According to LDA, intermetallic Ti3TaIn2 (P4/mmm) (remark: doubtful: it includes the strain energy of another functional's geometry) has a formation energy per atom of -0.18 eV atom⁻¹.
At the r²SCAN level, magnesium manganese telluride (Mg3MnTe4) (I-42m) shows a ρ of 3.98 g/cm³, an E_hull (compound itself excluded from the hull) of 11 meV atom⁻¹ and a cohesive energy of 3.12 eV atom⁻¹.
At the r²SCAN level, the (100) face of Sr2AlGeAs (P21/m) (14.6 Å film) shows a surface ionization potential of 3.14 eV.
At the r²SCAN level, lithium tantalum iridium antimonide (LiTa3Ir4Sb4) (I-42m) shows a calculated energy band gap of 0.91 eV.
At the r2SCAN+rVV10 level, C15H8OCl4 (P1) shows an average volume per atom of 11.9 Å3/atom. In the lab, it shows a volume of 12.71 Å³/atom (296 K, diffraction).
According to r2SCAN+rVV10, Li2TeI6 (R-3) has a m* of holes parallel to the (001) plane of 1.7 m_0 and a hole mass parallel to the c-axis of 2.2 m_0.
At the r2SCAN+rVV10 level, C8H6CdCl2N4 (Cmcm) shows a hole effective mass along a of 2.2 m_0, a hole mass parallel to the c-axis of 6.6 m_0 and a hole effective mass along the b axis of 10 m_0.
According to PET-OMat-S (machine-learned potential), titanium palladium germanide (TiPdGe) (Pnma) has an average volume per atom of 15.8 Å3/atom. In the lab, TiPdGe (P-62m) shows a volume of 15.52 Å³/atom (293 K, diffraction).
At the r²SCAN level, scandium manganese silicide (Sc3MnSi3) (C2/m) (remark: metallic, and in good metals electrons carry most of the heat) shows a B/G of 1.37, a longitudinal sound velocity of 7.34 km s⁻¹, a transverse wave speed c_T of 4.46 km s⁻¹, a Debye sound velocity v_D of 4.93 km s⁻¹, a Θ_D of 566 K and a κ_min of 1.3 W m⁻¹ K⁻¹.
At the r2SCAN+rVV10 level, P21/c As2Se3(010) on R-3m KErS2(10-14) shows a W_sep of 0.39 J/m2, a shortest interatomic distance across the interface of 3.16 Å and an interfacial dipole shift of 0.42 eV.
According to r2SCAN+rVV10, F-43m CdTe(110) on I-42d CuGaSe2(110) has a W_sep of 0.291 J/m2, a shortest interatomic distance across the interface of 2.69 Å and an interfacial dipole shift of -0.425 eV.
At the r2SCAN+rVV10 level, YCuSnTe2Se (Cmcm) shows an electron effective mass along [010] of 0.39 m_0, a m_e* along a of 0.45 m_0 and a conduction-band effective mass along c of 0.86 m_0.
According to r2SCAN+SOC, holes in LiGa(NH2)4 (P21) has a Seebeck coefficient (1e+18 cm⁻³ doping, 900 K) of 763 μV/K, a Seebeck coefficient (1e+19 cm⁻³ doping, 900 K) of 565 μV/K, a Seebeck coefficient (1e+20 cm⁻³ doping, 900 K) of 367 μV/K and a Seebeck coefficient (1e+21 cm⁻³ doping, 900 K) of 174 μV/K.
According to r²SCAN, a bromine-on-tellurium substitution (Br_Te) in zirconium ruthenium telluride (Zr6RuTe2) (P31m) (1 in 6) has an energy of substitution of 1.51 eV.
At the r2SCAN+rVV10 level, Tl2PbTe2 (R-3m) shows a formation energy per atom of -0.39 eV atom⁻¹.
At the HISS level, FeRh2S4 (P-1) (+1% uniaxial strain along [001]) shows a magnetic moment of 0.00 μB/atom.
According to r2SCAN+rVV10 with HSE06 band edges, a vacant indium site (Va_In) in CdIn4P4Se (R3m) (site 3a at 0 0 0.59, in the growth that favours it most) has a charge-state -2 formation energy (E_F at the VB maximum) of 4.25 eV and a charge-state -3 formation energy (E_F at the VB maximum) of 5.22 eV.
According to r²SCAN, intermetallic CaPdSn (P-62m) has a compression modulus of 75 GPa.
According to r²SCAN, intermetallic RhIrCu (P4/nmm) has an imaginary part of the dielectric constant due to interband transitions at 0.5 eV of 132, an imaginary part of the dielectric constant due to interband transitions at 0.75 eV of 96, an imaginary part of the dielectric constant due to interband transitions at 1 eV of 83, an imaginary part of the dielectric constant due to interband transitions at 1.25 eV of 59, an imaginary part of the dielectric constant due to interband transitions at 1.5 eV of 46 and an imaginary part of the dielectric constant due to interband transitions at 2 eV of 30.
At the r2SCAN+rVV10 level, In2HfI2Br4 (C2/m) shows a principal EFG component V_zz at the Br site of 9.53 ×10²¹ V/m², a bromine electric field gradient (EFG) asymmetry parameter of 0.25, an absolute value of the nuclear quadrupole coupling constant of bromine of 71.2 MHz and a max. NQR freq. (Br) of 36.0 MHz.
At the r2SCAN+rVV10 level, the (010) face of C5H5CoN5O3 (P-1) (N termination above H, from the bulk band edges) shows a CBM depth below vacuum of 4.61 eV.
According to r2SCAN+rVV10, the BaHCl(001)/rhombohedral GeTe(11-20) interface has a W_sep of 0.321 J/m2, a shortest interatomic distance across the interface of 3.29 Å and an interfacial dipole shift of 0.186 eV.
At the r²SCAN level, AuGaO2 (P63/mmc) (at 600 K) shows a lattice thermal conductivity κ_L in the a direction of 9.0 W m⁻¹ K⁻¹, a lattice thermal conductivity along [010] of 9.0 W m⁻¹ K⁻¹ and a phonon thermal conductivity parallel to c of 13 W m⁻¹ K⁻¹.
At the r²SCAN level, 121Sb Mössbauer spectroscopy of half-Heusler HoNiSb shows an isomeric shift of Sb referred to InSb of 2.23 mm/s and an electric quadrupole interaction parameter eQV_zz for antimony of 0.00 mm/s.